Simulation summary

SnSiGe$_2$ [Pm, monoclinic] by OFR2 → DOS within ~0.2 eV of E$_F$ 0.025 states/eV per atom
UH2Cl2 [No. 166] by r2SCAN+rVV10 → hole effective density of states (Nv) at 300 K 1.8e+20 cm^-3, valence-band separation E$_{v1}$ − E$_{v2}$ within the VBM spin channel 0.07 eV, energy distance to the opposite-spin VBM 1.50 eV
Y$_3$IrCu$_2$Al$_3$ [P$\bar{6}$2m, hexagonal] by r²SCAN → real part of the dielectric function at 633 nm 2.7, imaginary part of the dielectric function at 633 nm 13
ScInS$_3$ [P2$_1$/m, monoclinic] by r2SCAN+rVV10 → valence-band hole effective mass at an angle of 2° to the reciprocal axis c* 0.37 m0, b-axis hole mass m$_h$,b 2.1 m0, hole band mass in a direction inclined at 2° to [100] 2.3 m0
YScMg [Cmcm] by r²SCAN → interband contribution to ε$_2$ at 0.5 eV 44, interband contribution to ε$_2$ at 0.75 eV 37, interband contribution to ε$_2$ at 1 eV 30, interband contribution to ε$_2$ at 1.25 eV 24, interband contribution to ε$_2$ at 1.5 eV 23, interband contribution to ε$_2$ at 2 eV 21
γ-Ti3O5 [C2/c] by HSE → computed direct band gap 0.79 eV; vs observed: Ti3O5 (C2/m): band gap 0.3 eV (single crystal, 295 K, onset of optical conductivity from polarized reflectivity)
amorphous Ge–Te–Se (47 at.% Ge, 25 at.% Te and 28 at.% Se) by r2SCAN+rVV10 (remark: a learned potential made the glass; its conductivities tend to be high) → Cahill-Pohl lower limit to the thermal conductivity at 300 K 0.33 W/(m·K), glass-limit thermal conductivity from Cahill's formula for T ≫ Θ$_D$ 0.34 W/(m·K), longitudinal sound velocity v$_l$ 2.67 km/s, transverse sound velocity v$_t$ 1.48 km/s
IrTe3 [Im-3] by r2SCAN+rVV10 → shear modulus of elasticity 4 GPa, modulus of elasticity in tension 11 GPa
hafnium diphosphide [Pnma, orthorhombic] by r²SCAN → interband contribution to ε$_2$ at 3 eV 20, interband contribution to ε$_2$ at 5 eV 15
C$_{16}$H$_2$Br$_2$F$_{10}$N$_4$ [P$\bar{1}$, triclinic] by vdW-DF2 (remark: doubtful) → hole effective mass (harmonic mean over directions) 2.883 m0
K$_2$LiPuCl$_6$ [P2$_1$/c, monoclinic] by r2SCAN+U → zz component of the K electric-field-gradient tensor in its principal axis system -0.70 ×10²¹ V/m², asymmetry parameter of the electric field gradient at K 0.23, magnitude of the K quadrupole coupling constant 1.03 MHz, max. NQR freq. (K) 0.517 MHz, zz component of the Li electric-field-gradient tensor in its principal axis system -0.028 ×10²¹ V/m², asymmetry parameter of the electric field gradient at Li 0.49
Rb2TlVI6 [R-3] by HSE → maximum absolute site-projected moment within V spheres 1.99 μB
alpha-oxygen (O), C2/c before relaxation by BEEF-vdW → maximum local spin moment 0.820 μB, energy difference ΔE with respect to the C2/m phase -0.18 meV atom⁻¹
La$_2$In$_2$Si$_3$Ge [P3m1, trigonal] by MACE-MPA-0 (machine-learned potential) → formation energy from the elements -0.41 eV per atom
BaVPO$_6$ [P312, trigonal], keeping the BaVAsO$_6$ lattice by r2SCAN+D3(BJ) → softest optical mode frequency at q = 0 (negative if unstable) -138.9 cm^-1, one-third of the trace of the high-frequency dielectric tensor 4.345, static refractive index n(0) averaged over directions 2.084
amorphous Ge–Te–Se (34 at.% Ge, 53 at.% Te and 13 at.% Se) by r2SCAN+rVV10 (remark: a learned potential made the glass; this method failed its lab check; its conductivities tend to be low) → k$_{AF}$ (T = 100 K) 0.131 W/(m·K), k$_{AF}$ (T = 150 K) 0.136 W/(m·K), k$_{AF}$ (T = 200 K) 0.138 W/(m·K), k$_{AF}$ (T = 250 K) 0.139 W/(m·K), k$_{AF}$ (T = 400 K) 0.140 W/(m·K), k$_{AF}$ (T = 500 K) 0.141 W/(m·K)
ThNi$_2$H$_2$ [P6/mmm, hexagonal] by r²SCAN → bare conduction-electron plasma energy E$_p$ 5.31 eV, smallest principal Drude plasma energy ħω_p 4.72 eV, lowest-energy plasmon 12.49 eV, negative of the ratio of the real to the imaginary part of the permittivity at 633 nm 0.52, solar energy absorption of an opaque layer 36 %, visible light transmission (VLT) through a 10 nm film 29 %
body-centered tetragonal Pa(101)/orthorhombic PbBi$_2$S$_4$(100) stack by r2SCAN+rVV10 (remark: this method failed a lab check: work of separation) → work of separation per unit area 2.47 J m-2
(101)-oriented Ti$_6$Sn$_2$O surface [I4/mmm, tetragonal] by r²SCAN → work function 4.27 eV
Ti$_4$Ru$_3$Ir [Pmmm, orthorhombic] by r²SCAN (remark: metallic, and in good metals electrons carry most of the heat) → B/G 2.09, longitudinal acoustic velocity 6.25 km/s, shear sound velocity 3.38 km/s, mean acoustic wave velocity 3.77 km/s, θ$_D$ 460 K, lower limit of lattice thermal conductivity 1.2 W/(m·K)
Ge$_3$Si$_3$C$_2$ [Pmm2, orthorhombic], at 4.5 GPa by r²SCAN → maximum first-shell Si–neighbour separation r$_{max}$ 2.295 Å, ΔV/V$_0$ -3.376 %
Nb3Mo2WRu3Ni3 [P-1] by optB86b-vdW → DOS within ~0.4 eV of E$_F$ 0.797 states/eV per atom
SrPt$_4$As$_6$ [C2/c, monoclinic] by HSE06 + SOC → relaxation-time-normalized electrical conductivity of the undoped crystal along its most conductive axis at 300 K 0.00020 ×10¹⁸ per Ω m s, relaxation-time-normalized electrical conductivity of the undoped crystal along its most conductive axis at 600 K 0.069 ×10¹⁸ per Ω m s, relaxation-time-normalized electrical conductivity of the undoped crystal along its most conductive axis at 900 K 0.64 ×10¹⁸ per Ω m s, undoped electrical conductivity normalised by relaxation time τ (second principal axis, 300 K) 0.00016 ×10¹⁸ per Ω m s, undoped electrical conductivity normalised by relaxation time τ (second principal axis, 600 K) 0.057 ×10¹⁸ per Ω m s, undoped electrical conductivity normalised by relaxation time τ (second principal axis, 900 K) 0.52 ×10¹⁸ per Ω m s
Ca$_2$Y$_3$Pt$_2$ [C2/m, monoclinic] by r²SCAN → shortest Y–Pt distance 2.85 Å, shortest Ca–Pt distance 3.07 Å
NbRh6Ga5 [Immm] by r²SCAN → ⟨q$_{Bader}$⟩(Nb) 1.45 e, ⟨q$_{Bader}$⟩(Rh) -0.72 e, ⟨q$_{Bader}$⟩(Ga) 0.57 e
ScIn2S4 [Imma], at 300 K by r²SCAN → cubic anharmonic force as a percentage of the harmonic force at classical thermal displacements 24, % of heat-carrying phonon scattering from 4ph processes 4, wave-like tunneling share of κ$_L$ in percent 20
KGaPH [P3m1, trigonal] by r²SCAN → one-dimensional r.m.s. amplitude of vibration of potassium atoms at 298 K 0.147 Å, one-dimensional r.m.s. amplitude of vibration of gallium atoms at 298 K 0.101 Å, one-dimensional r.m.s. amplitude of vibration of phosphorus atoms at 298 K 0.106 Å, one-dimensional r.m.s. amplitude of vibration of hydrogen atoms at 298 K 0.178 Å
CsHgScTe$_3$ [Cmcm, orthorhombic] by r2SCAN+rVV10 → B$_0$ 24 GPa
α-KNO3 [Pnma], temperature: 300 by Boltzmann equation in r2SCAN → average phonon linewidth-to-frequency ratio at 300 K from the Boltzmann transport equation with r2SCAN 39.24 %
Fe$_7$Ir [Im$\bar{3}$m, cubic] by r²SCAN → upper limit of the phonon spectrum 316 cm^-1, average phonon frequency 210 cm^-1, T$_D$ derived from the average phonon frequency 403 K, largest phonon band gap 0 cm^-1, ZPE 39.1 meV atom⁻¹, constant-volume specific heat capacity at 298 K 0.312 J g⁻¹ K⁻¹
Pb$_5$CdSe$_3$S$_3$ [P4/mmm, tetragonal] by DFT-LDA → Hill-averaged shear modulus G$_H$ 33.06 GPa, Hill Young's modulus E$_H$ 84.29 GPa, C11 105.6 GPa, C12 62.46 GPa, C13 18.44 GPa, C33 152.0 GPa
Ag$_2$CdSiSeS$_3$ [Cm, monoclinic] by r²SCAN (remark: signs depend on the cell's orientation) → piezoelectric strain tensor component d$_{31}$ 5.0 pC/N, piezoelectric strain tensor component d$_{32}$ -5.7 pC/N, piezoelectric strain tensor component d$_{33}$ 0.2 pC/N, piezoelectric strain tensor component d$_{35}$ 1.2 pC/N